DFT (r2SCAN) run on Cu3SbSe4 (space group I-42m), at 300 K finished: κ_lat (a axis) = 4.9 W/mK, b-axis lattice thermal conductivity = 4.9 W/mK, lattice thermal conductivity along [001] = 4.2 W/mK [expt.: thermal conductivity = 3 W/(m K) (stannite type, 298 K), thermal conductivity = 3.11 W/(m K) (polycrystal, 300 K, laser flash)]
DFT (r2SCAN) run on Ge2B2O5 (space group P1, No. 1), at 600 K finished: phonon thermal conductivity = 1.7 W/mK, κ_lat without phonon-isotope scattering = 1.7 W/mK, κph with boundary scattering for 100 nm grains = 1.4 W/mK, lattice thermal diffusivity = 0.58 mm²/s, CV = 2.88 MJ/(m³ K), Cv-weighted anharmonic phonon linewidth as % of frequency = 4.9
DFT (r2SCAN) run on Ti5Si4 (space group Pnma, No. 62), at 300 K (remark: metallic, and in good metals electrons carry most of the heat; the lattice part leaves out scattering by electrons, so may be too high) finished: phonon thermal conductivity = 9.6 W/mK, κ_lat without phonon-isotope scattering = 9.9 W/mK, κph with boundary scattering for 100 nm grains = 6.1 W/mK, lattice thermal diffusivity = 4.1 mm²/s, CV = 2.34 MJ/(m³ K), Cv-weighted anharmonic phonon linewidth as % of frequency = 0.47
DFT (r2SCAN) run on Pr2SnS5 (space group Pbam, No. 55), at 600 K finished: κ_lat (a axis) = 0.74 W/mK, b-axis lattice thermal conductivity = 1.0 W/mK, lattice thermal conductivity along [001] = 1.5 W/mK
DFT (r2SCAN) run on Cu2ZnSiSeS3 (space group Cm), at 300 K finished: κ_lat (a axis) = 7.4 W/mK, b-axis lattice thermal conductivity = 6.5 W/mK, lattice thermal conductivity along [001] = 6.7 W/mK
r2SCAN+rVV10 run on Ag3TaTe4 (space group P-43m, No. 215), at 600 K finished: phonon thermal conductivity = 0.99 W/mK, κ_lat without phonon-isotope scattering = 0.99 W/mK, κph with boundary scattering for 100 nm grains = 0.64 W/mK, lattice thermal diffusivity = 0.78 mm²/s, CV = 1.28 MJ/(m³ K), Cv-weighted anharmonic phonon linewidth as % of frequency = 5.8
DFT (r2SCAN) run on anti-CdI2-type dititanium monoxide (space group P-3m1, No. 164), at 600 K (remark: metallic, and in good metals electrons carry most of the heat; by r2SCAN, their part is 38 W/(m K) at 300 K; the lattice part leaves out scattering by electrons, so may be too high) finished: phonon thermal conductivity = 20 W/mK, κ_lat without phonon-isotope scattering = 21 W/mK, κph with boundary scattering for 100 nm grains = 16 W/mK, lattice thermal diffusivity = 6.1 mm²/s, CV = 3.25 MJ/(m³ K), Cv-weighted anharmonic phonon linewidth as % of frequency = 1.4
DFT (r2SCAN) run on Ca2MgMoO6 (space group P21/c, No. 14), at 300 K finished: phonon thermal conductivity = 4.9 W/mK, κ_lat without phonon-isotope scattering = 5.0 W/mK, κph with boundary scattering for 100 nm grains = 3.6 W/mK, lattice thermal diffusivity = 1.8 mm²/s, CV = 2.77 MJ/(m³ K), Cv-weighted anharmonic phonon linewidth as % of frequency = 2.3
r2SCAN+rVV10 run on Rb5CuO2Te (space group P4/mmm), at 300 K finished: κ_lat (a axis) = 1.1 W/mK, b-axis lattice thermal conductivity = 1.1 W/mK, lattice thermal conductivity along [001] = 0.94 W/mK
DFT (r2SCAN) run on defect chalcopyrite manganese gallium sulfide, at 600 K finished: κ_lat (a axis) = 4.5 W/mK, b-axis lattice thermal conductivity = 4.5 W/mK, lattice thermal conductivity along [001] = 6.5 W/mK
DFT (r2SCAN) run on TlCoUS3 (space group Cmcm, No. 63), at 300 K finished: κ_lat (a axis) = 1.3 W/mK, b-axis lattice thermal conductivity = 0.24 W/mK, lattice thermal conductivity along [001] = 1.4 W/mK
DFT (r2SCAN) run on alpha-dimagnesium tricarbide, at 600 K finished: phonon thermal conductivity = 13 W/mK, κ_lat without phonon-isotope scattering = 13 W/mK, κph with boundary scattering for 100 nm grains = 9.5 W/mK, lattice thermal diffusivity = 4.6 mm²/s, CV = 2.83 MJ/(m³ K), Cv-weighted anharmonic phonon linewidth as % of frequency = 2.1
DFT (r2SCAN) run on YScO2Se (space group P21/m), at 300 K finished: κ_lat (a axis) = 4.9 W/mK, b-axis lattice thermal conductivity = 10 W/mK, lattice thermal conductivity along [001] = 7.2 W/mK
DFT (r2SCAN) run on Ca2HfO4 (space group Pbam, No. 55), at 300 K finished: κ_lat (a axis) = 6.7 W/mK, b-axis lattice thermal conductivity = 6.1 W/mK, lattice thermal conductivity along [001] = 15 W/mK
r2SCAN+rVV10 run on SrCaMgAsP (space group Cmc21, No. 36), at 600 K finished: κ_lat (a axis) = 1.7 W/mK, b-axis lattice thermal conductivity = 1.2 W/mK, lattice thermal conductivity along [001] = 1.4 W/mK
DFT (r2SCAN) run on ZnSn2F6 (space group P21/c, No. 14), at 300 K finished: κ_lat (a axis) = 1.2 W/mK, b-axis lattice thermal conductivity = 0.69 W/mK, lattice thermal conductivity along [001] = 0.71 W/mK
r2SCAN+U run on FeTiSbO6 (space group P42nm), at 300 K finished: phonon thermal conductivity = 14 W/mK, κ_lat without phonon-isotope scattering = 14 W/mK, κph with boundary scattering for 100 nm grains = 8.5 W/mK, lattice thermal diffusivity = 5.0 mm²/s, CV = 2.80 MJ/(m³ K), Cv-weighted anharmonic phonon linewidth as % of frequency = 1.7
r2SCAN+U+rVV10 run on MnSn2(BO3)2 (space group C2/m, No. 12), at 300 K finished: κ_lat (a axis) = 4.1 W/mK, b-axis lattice thermal conductivity = 4.3 W/mK, lattice thermal conductivity along [001] = 1.6 W/mK
DFT (r2SCAN) run on CuSi2P3 (space group Cc, No. 9), at 300 K finished: κ_lat (a axis) = 26 W/mK, b-axis lattice thermal conductivity = 23 W/mK, lattice thermal conductivity along [001] = 25 W/mK
r2SCAN+rVV10 run on Mg2P2Se6 (space group R-3, No. 148), at 300 K finished: κ_lat (a axis) = 6.6 W/mK, b-axis lattice thermal conductivity = 6.6 W/mK, lattice thermal conductivity along [001] = 1.2 W/mK
DFT (r2SCAN) run on TiFeIrAl (space group F-43m), at 300 K finished: phonon thermal conductivity = 27 W/mK, κ_lat without phonon-isotope scattering = 28 W/mK, κph with boundary scattering for 100 nm grains = 14 W/mK, lattice thermal diffusivity = 9.7 mm²/s, CV = 2.77 MJ/(m³ K), Cv-weighted anharmonic phonon linewidth as % of frequency = 0.28
DFT (r2SCAN) run on X1-holmium oxyorthosilicate, at 600 K finished: κ_lat (a axis) = 1.4 W/mK, b-axis lattice thermal conductivity = 1.8 W/mK, lattice thermal conductivity along [001] = 1.8 W/mK
DFT (r2SCAN) run on Y4C7 (space group P21/c, No. 14), at 600 K finished: phonon thermal conductivity = 2.5 W/mK, κ_lat without phonon-isotope scattering = 2.5 W/mK, κph with boundary scattering for 100 nm grains = 2.1 W/mK, lattice thermal diffusivity = 1.0 mm²/s, CV = 2.51 MJ/(m³ K), Cv-weighted anharmonic phonon linewidth as % of frequency = 3.7
DFT (r2SCAN) run on CuScF5 (space group C2/c, No. 15), at 300 K finished: κ_lat (a axis) = 5.0 W/mK, b-axis lattice thermal conductivity = 2.2 W/mK, lattice thermal conductivity along [001] = 4.1 W/mK
DFT (r2SCAN) run on K6MgO4 (space group P63mc, No. 186), at 300 K finished: phonon thermal conductivity = 1.8 W/mK, κ_lat without phonon-isotope scattering = 1.8 W/mK, κph with boundary scattering for 100 nm grains = 1.4 W/mK, lattice thermal diffusivity = 0.90 mm²/s, CV = 2.02 MJ/(m³ K), Cv-weighted anharmonic phonon linewidth as % of frequency = 4.3
DFT (r2SCAN) run on InGa2F9 (space group P321, No. 150), at 300 K finished: κ_lat (a axis) = 3.1 W/mK, b-axis lattice thermal conductivity = 3.1 W/mK, lattice thermal conductivity along [001] = 6.0 W/mK
DFT (r2SCAN) run on Li4Ga3Si3O12Cl (space group P-43n), at 600 K finished: phonon thermal conductivity = 3.7 W/mK, κ_lat without phonon-isotope scattering = 3.7 W/mK, κph with boundary scattering for 100 nm grains = 2.6 W/mK, lattice thermal diffusivity = 1.3 mm²/s, CV = 2.76 MJ/(m³ K), Cv-weighted anharmonic phonon linewidth as % of frequency = 4.2
r2SCAN+U run on Y2V2O7 (space group P-1, No. 2), at 600 K finished: κ_lat (a axis) = 3.4 W/mK, b-axis lattice thermal conductivity = 3.2 W/mK, lattice thermal conductivity along [001] = 3.4 W/mK
r2SCAN+U run on HfV2F8 (space group C2/m), at 600 K finished: κ_lat (a axis) = 2.0 W/mK, b-axis lattice thermal conductivity = 3.1 W/mK, lattice thermal conductivity along [001] = 2.5 W/mK
r2SCAN+rVV10 run on Ra2MgCl6 (space group P21/c, No. 14), at 300 K finished: κ_lat (a axis) = 0.53 W/mK, b-axis lattice thermal conductivity = 0.50 W/mK, lattice thermal conductivity along [001] = 0.51 W/mK
r2SCAN+rVV10 run on YAsS4 (space group P-1), at 600 K finished: κ_lat (a axis) = 1.8 W/mK, b-axis lattice thermal conductivity = 1.3 W/mK, lattice thermal conductivity along [001] = 0.52 W/mK
DFT (r2SCAN) run on AgScSnS4 (space group Imma), at 600 K finished: phonon thermal conductivity = 1.2 W/mK, κ_lat without phonon-isotope scattering = 1.2 W/mK, κph with boundary scattering for 100 nm grains = 0.92 W/mK, lattice thermal diffusivity = 0.63 mm²/s, CV = 1.82 MJ/(m³ K), Cv-weighted anharmonic phonon linewidth as % of frequency = 6.4